Calculated properties

formula, symmetry, system, theory, remark, result, observed
rhombohedral Zn3CaSeTe3, R3m, biaxially strained by +0.8% in the (0001) plane, PBEsol, -, volume 30 Å³ per atom, -
alpha-Zn2V2O7, C2/c, -, PBEsol, -, lowest optical phonon at the zone centre (negative if imaginary) 72.30 cm⁻¹; mean electronic relative permittivity 4.477; long-wavelength refractive index (mean over directions) 2.116, -
monoclinic Ru2MgSr6O12, C2/m, -, r2SCAN, -, elastic constant (C11) 212 GPa; elastic constant (C12) 79.7 GPa; elastic constant (C13) 74.6 GPa; elastic constant (C22) 212 GPa; elastic constant (C23) 77.5 GPa; elastic constant (C33) 230 GPa, -
LiZn2GaSe4, I-42m, -, HSE06, -, volume 23 Å³ per atom, -
I4/mmm TiH2(112) on F-43m SiGe(110), -, -, r2SCAN+rVV10, -, shortest distance across 2.48 Å; interface dipole -1.85 eV, -
monoclinic Hf3In2S6, C2/m, -, r2SCAN, -, plasma frequency 2.80 eV; rms Fermi velocity 4.70 ×10⁵ m/s; resistivity times mean free path 32.3 ×10⁻¹⁶ Ω m²; lowest plasma frequency 1.03 eV; highest plasma frequency 3.80 eV; resistivity times mean free path along best axis 20.5 ×10⁻¹⁶ Ω m², -
cubic InAuMg, F-43m, -, PET-OMat-S (machine-learned potential), -, lowest optical phonon at the zone centre (negative if imaginary) 106.7 cm⁻¹, -
rhombohedral ordered In0.4Ga0.6P0.8Sb0.2, R3m, biaxially strained by -0.8% in the (0001) plane, r2SCAN+D3(BJ)-ATM, -, volume 24 Å³ per atom, -
monoclinic ReBa2LiN4, P21/m, -, GW (G0W0 from r2SCAN), -, theoretical band gap 3.2 eV, -
beta-Ga2O3, C2/m, C on O's site next to Sn on Ga's site, HSE06, -, net spin moment (charge +1) 0 μB; net spin moment (charge -1) 0 μB, -
trigonal CeNaRbF6, P-31c, -, r2SCAN, -, distance to the next conduction band 0.00 eV; hole mass 24 m_e; hole density of states mass 18 m_e; effective density of valence states at 300 K 1.9e+21 per cm³; distance to the next valence band 0.00 eV, -
RbAuF4, I4/mcm, holes, HSE06 + SOC, "The holes are so heavy that they may hop rather than move in bands, which the calculation assumes", Seebeck coefficient at 900 K (doping 1e+18 per cm³) 843 μV/K; Seebeck coefficient at 900 K (doping 1e+19 per cm³) 644 μV/K; Seebeck coefficient at 900 K (doping 1e+20 per cm³) 446 μV/K; Seebeck coefficient at 900 K (doping 1e+21 per cm³) 243 μV/K, -
tetragonal Al2CuFe, P4/mmm, -, r2SCAN, -, plasma frequency 4.94 eV; rms Fermi velocity 6.62 ×10⁵ m/s; resistivity times mean free path 13.9 ×10⁻¹⁶ Ω m²; lowest plasma frequency 2.88 eV; highest plasma frequency 5.70 eV; resistivity times mean free path along best axis 10.6 ×10⁻¹⁶ Ω m², -
hexagonal Pt3Pa, P63/mmc, -, r2SCAN, -, resistivity at 300 K 26 μΩ cm, -
KInO2, R-3m, -, r2SCAN, -, bulk modulus 101 GPa, -
orthorhombic Sr2BN2Cl, Pnma, conduction-band electrons, r2SCAN + SOC, -, highest power factor over relaxation time (300 K) 2.7 ×10¹⁰ W/(m K² s); highest power factor over relaxation time (600 K) 7.5 ×10¹⁰ W/(m K² s); highest power factor over relaxation time (900 K) 14 ×10¹⁰ W/(m K² s), -
orthorhombic Cr2SiO4, Fddd, -, vdW-DF3-opt2, -, lattice constant a 5.736 Å; lattice constant b 9.572 Å; lattice constant c 10.998 Å, "a = 5.7, b = 9.585, c = 11.165 Å (diffraction, on the paper's own axes)"
tetragonal AlPt5Ge, P4/mmm, -, r2SCAN, -, volume 16 Å³ per atom, -
monoclinic CoB2O4, C2/c, temperature: 300 K, r2SCAN+U, -, frequency below which heat is carried (50%) 115 cm-1; frequency below which heat is carried (90%) 495 cm-1, -
cubic NaBr(100)/trigonal CaMg2N2(0001) interface, -, -, r2SCAN+rVV10 with HSE06 band edges, -, valence offset (film less substrate) -3.29 eV; conduction offset (film less substrate) -1.25 eV, -
rhombohedral ordered GaP0.4As0.4Sb0.2, R3m, -, GFN1-xTB (tight binding), without LO-TO splitting, highest zone-center phonon frequency 334 cm⁻¹, -
tetragonal PtRu2Ta, P4/mmm, "neutral Va(Pt) defect, cell size N_atoms = 32", r2SCAN, -, mean outward shift of the defect site's first shell of neighbours -0.039 Å; largest shift of a host atom 0.051 Å, -
monoclinic ordered Ba0.5Ca2.5As2, C2/m, -, r2SCAN+rVV10, -, field gradient Vzz (Ba) 14.7 ×10²¹ V/m²; field gradient's asymmetry (Ba) 0.34; quadrupole coupling size (Ba) 83.6 MHz; highest NQR line (Ba) 42.6 MHz, -
TlBrCl4, C2/c, -, r2SCAN+rVV10, -, "electrons per atom (filled shells, Tl 6s) 1.1; band centre from the valence band top (filled shells, Tl 6s) -6.18 eV; electrons per atom (filled shells, Tl 6p) 1.3; electrons per atom (filled shells, Br 4p) 4.9; band centre from the valence band top (filled shells, Br 4p) -1.59 eV; electrons per atom (filled shells, Cl 3p) 5.3", -
orthorhombic Zn2CoY, Cmcm, -, r2SCAN, -, field gradient Vzz (Zn) -3.46 ×10²¹ V/m²; field gradient's asymmetry (Zn) 0.72; quadrupole coupling size (Zn) 10.2 MHz; highest NQR line (Zn) 2.83 MHz, -
orthorhombic ZnSO4·7H2O, P212121, -, r2SCAN, -, elastic constant C33 35.8 GPa; elastic constant C44 11.6 GPa; elastic constant C66 18.8 GPa, -
tetragonal CrCoMg30O32, P4/mmm, -, r2SCAN+U, -, formation energy -2.9 eV per atom, -
CaV2(PO4)2F2, C2, temperature: 300, HSE06, without scattering by spins, lattice thermal conductivity in its best direction at 300 K by the Boltzmann equation in HSE06 1.60 W/(m K); mean lattice thermal conductivity with one isotope of each element at 300 K by the Boltzmann equation in HSE06 1.50 W/(m K); lattice thermal conductivity along a at 300 K by the Boltzmann equation in HSE06 1.49 W/(m K); lattice thermal conductivity along b at 300 K by the Boltzmann equation in HSE06 1.52 W/(m K); lattice thermal conductivity along c at 300 K by the Boltzmann equation in HSE06 1.39 W/(m K), -
tetragonal Mn2CaP2, I4/mmm, -, HSE06, -, theoretical band gap 0.8 eV, -
tetragonal AlZn4Ca2Ge3, P-4m2, -, HISS, -, density of states within about 0.4 eV of the Fermi level 0.149 states/eV per atom, -
tetragonal PdIr3La2Si4, P-4m2, "neutral Va(La) defect, cell size N_atoms = 30", optB88-vdW, -, density of states within about 0.4 eV of the Fermi level 0.610 states/eV per atom, -
chalcopyrite GaAgSe2, I-42d, -, r2SCAN, -, lattice thermal conductivity along a at 300 K by the Boltzmann equation in r2SCAN 0.86 W/(m K); lattice thermal conductivity along b at 300 K by the Boltzmann equation in r2SCAN 0.86 W/(m K); lattice thermal conductivity along c at 300 K by the Boltzmann equation in r2SCAN 0.74 W/(m K); free path beyond which half of the heat is carried at 300 K by the Boltzmann equation in r2SCAN 8.3 nm; mean lattice thermal conductivity with one isotope of each element at 300 K by the Boltzmann equation in r2SCAN 0.83 W/(m K); share of the heat-carrying phonons' scattering that is by four-phonon collisions at 300 K by the Boltzmann equation in r2SCAN 35.6 %, "thermal conductivity 1.1 W/(m K) (single crystal, in the basal plane), thermal conductivity 1 W/(m K) (single crystal, along c)"